First-principles data

Calculations on ScAl$_2$N$_3$ [P3m1, #156] with PBE0 yield a calculated direct gap E$_g$,dir of 5.059 eV.
With DFT-HSE06, we obtain for MgTiRuSn [F$\bar{4}$3m, #216] a calculated electronic band gap of 1.34 eV.
Calculations on BaLaNiRuO$_6$ [R3, #146] with DFT-PBEsol yield a calculated density of 7.28 g/cm3.
With DFT-r2SCAN, we obtain for TlAlTe$_2$ [I$\bar{4}$m2, #119] a calculated density of 6.20 g/cm3, a decomposition energy (negative if stable) of 72 meV per atom and a cohesion energy of 3.05 eV atom⁻¹.
With Boltzmann equation in PBEsol, we obtain for 3C-silicon carbide (temperature: 300) a mean κ$_L$ at 300 K (BTE, PBEsol) of 477.27 W/m-K, a smallest principal value of the PBEsol BTE lattice thermal conductivity tensor at 300 K of 477.27 W/m-K, a max/min anisotropy ratio of κ$_{lat}$ at 300 K from Boltzmann transport calculations using the PBEsol functional of 1.00, a mean relative phonon linewidth at 300 K (BTE, PBEsol) of 0.1 % and a ratio of off-diagonal to total phonon thermal conductivity at 300 K in a PBEsol BTE calculation of 1 %. When it is measured, the thermal conductivity is 4.9 W/(cm K) (β).
Calculations on cubic BaF2 [Fm-3m] (at 8 GPa) with PET-OMAD-S (machine-learned potential) yield a G$_{Hill}$ of 18.84 GPa, an E$_{Hill}$ of 53.07 GPa, an elastic tensor component C$_{11}$ of 119.1 GPa, an elastic tensor component C$_{12}$ of 85.65 GPa, an elastic tensor component C$_{44}$ of 20.39 GPa and a VRH Poisson's ratio of 0.409. Measurements on BaF2 (Fm-3m) at ambient pressure find a Young's modulus of 66.8 GPa (298 K, Hill average of single-crystal elastic constants), a C11 of 92 GPa (298 K, adiabatic), a C12 of 40 GPa and a Poisson's ratio of 0.309 (298 K, adiabatic, Hill average of single-crystal elastic constants, ultrasonic). Measurements on BaF2 (fluorite, Fm-3m) at ambient pressure find a shear modulus of 25.1 GPa. Measurements on BaF2 (frankdicksonite, Fm-3m) at ambient pressure find a C44 of 25.3 GPa (single crystal, 298 K).
With r²SCAN with spin-orbit coupling, we obtain for HgTh$_2$N$_2$Se$_2$ [P4$_2$/nmc, #137] a spin splitting at the top of the valence band with the r2SCAN meta-GGA of 0.000 meV, a Rashba parameter at the VBM (r2SCAN) of 0.00 eV Å, a r2SCAN spin splitting at the conduction band minimum of 0.000 meV, a Rashba parameter at the conduction band minimum (r2SCAN) of 0.00 eV Å and a valley splitting at the valence band maximum (r2SCAN) of 0.000 meV.
Calculations on Ti$_2$GaC MAX phase with DFT-r2SCAN yield a basal-plane ρ$_e$-ph at 300 K of 10.57 μΩ cm, a ρ$_{ph}$(300 K) along c of 47.64 μΩ cm, a λ$_{ep}$ of 0.184 and an electron MFP at 300 K of 12.07 nm.
With DFT-r2SCAN, we obtain for Na$_2$La$_2$Sb$_2$O [I4/mmm, #139] a magnetic moment of 0.00 Bohr magnetons per atom.
With r²SCAN, for one domain at 0 K, we obtain for La3BS6 [Cmc21] a magnitude of the longitudinal piezoelectric coefficient d$_{33}$ along c of 0.7 pC/N.
With r²SCAN, from the Fermi surface, we obtain for MgCoGe [P4/nmm, #129] an average plasma frequency ω$_p$ of 4.54 eV.
Calculations on ZrTeI [P$\bar{1}$, #2] with DFT-r2SCAN yield a calculated density of 5.55 g/cm3, a decomposition energy (negative if stable) of 48 meV per atom, a cohesion energy of 4.13 eV atom⁻¹ and a D(E$_F$) of 0.11 per eV per atom.
With r²SCAN+rVV10, we obtain for Ba$_4$H$_4$ICl$_3$ [P4mm, #99] a cell volume per atom of 24.6 Å³ per atom.
With DFT-HSE06, we obtain for LiUTe2 [R-3m] a largest local moment of 2.81 μ_B, a magnetisation μ$_{0M}$ of 0.29 T and a magnetic energy difference ΔE = E$_{other}$ − E$_{FM}$ (lowest-energy other order) of -1 meV per magnetic atom.
With VASP (PBE+U), we obtain for the Sr-O defect in AlN a trap level above the valence band edge of 1.022 eV, a common logarithm of the hole capture coefficient C$_h$ of -8.84 cm³/s and a photoluminescence energy of 3.97 eV.
With r²SCAN+U, we obtain for Ra$_2$MnSiO$_6$ [P2$_1$, #4] a largest local moment of 2.55 μ_B, a magnetisation μ$_{0M}$ of 0.00 T and a magnetic energy difference ΔE = E$_{other}$ − E$_{FM}$ (lowest-energy other order) of -110 meV per magnetic atom.
Calculations on GaAl$_2$As$_3$ [I$\bar{4}$m2, #119] (+1% uniaxial strain along [001]) with DFT-PBEsol (remark: without LO-TO splitting) yield a highest-frequency Γ mode without LO–TO splitting of 384 1/cm.
With DFT-PBE, we obtain for Mg2PdAg [Fm-3m] a calculated density of 6.31 g/cm3, a decomposition energy (negative if stable) of 7 meV per atom, a cohesion energy of 2.79 eV atom⁻¹ and a D(E$_F$) of 0.33 per eV per atom.
With r²SCANh, we obtain for Ra$_2$HgWO$_6$ [Fm$\bar{3}$m, #225] a calculated electronic band gap of 3.43 eV.
With DFT-PBE, we obtain for InAlN$_2$ [P3m1, #156] a conduction-band effective mass of 0.14 m0.
Calculations on Cs$_2$Rb$_7$Br$_9$ [Amm2, #38] with r²SCAN+rVV10 yield a ΔE$_f$ of -1.93 eV atom⁻¹.
With DFT-r2SCAN, we obtain for the (11$\bar{2}$0) Ta$_2$BP surface [R$\bar{3}$m, #166] (5.0 Å film) a specific surface energy of 2.58 J/m^2.
With DFT-r2SCAN, we obtain for VBeSi [P63/mmc] a calculated density of 4.31 g/cm3, a cohesion energy of 4.62 eV atom⁻¹ and a D(E$_F$) of 0.53 per eV per atom.
With DFT (LDA), we obtain for a two-dimensional crystal of cadmium(II) chloride [R$\bar{3}$m, #166] (3 layers) a cleavage energy E$_{cl}$ of 0.17 J/m^2.
Calculations on Li$_2$Fe$_5$S$_8$ [P1, #1] with DFT-r2SCAN yield a largest local moment of 3.42 μ_B and a magnetisation μ$_{0M}$ of 0.15 T.
Calculations on LiBeI$_3$ [C2/m, #12] with r²SCAN+rVV10 yield a maximum zone-center phonon frequency without the nonanalytic correction of 458 1/cm.
Calculations on RaBa2Mn2O8 [R-3m] with DFT-PBEsol yield a cell volume per atom of 15.4 Å³ per atom.
With DFT-PBEsol, we obtain for the neutral Va$_\text{Ge}$ defect in a sheet of GeBi$_2$Te$_4$ (under +1% of biaxial strain in its plane, 28-atom cell) a work function of 5.27 eV.
With learned potential, on a structure that it relaxed and DFT didn't, we obtain for the (131) surface of ErNiGe3 [Cmmm] a ΔE$_{ads}$ of H* (MLFF energy, MLFF-optimised geometry) of -0.18 eV, an energy of adsorption of CH$_3$ from a machine-learning force field (MLFF) at the MLFF-relaxed geometry of 0.47 eV and a difference in adsorption energies (H minus CH$_3$) from geometry optimisation with a machine-learned force field of -0.64 eV.
With DFT-HSE06, we obtain for BiCl [C2/m] a calculated E$_g$ (direct) of 0.82 eV.
Calculations on NbVNi$_2$Sn$_2$ [P6$_3$/mmc, #194] with DFT-r2SCAN yield a calculated density of 8.80 g/cm3, a cohesion energy of 4.68 eV atom⁻¹ and a D(E$_F$) of 0.49 per eV per atom.
With DFT-r2SCAN, we obtain for tetragonal yttrium dicarbide [I4/mmm, #139] (at 6 GPa) a calculated electronic band gap of 0.00 eV. Experimentally, YC2 (CaC2 type (C11a), body-centred tetragonal, I4/mmm) at ambient pressure has a band gap of 0 eV (a metal, no gap).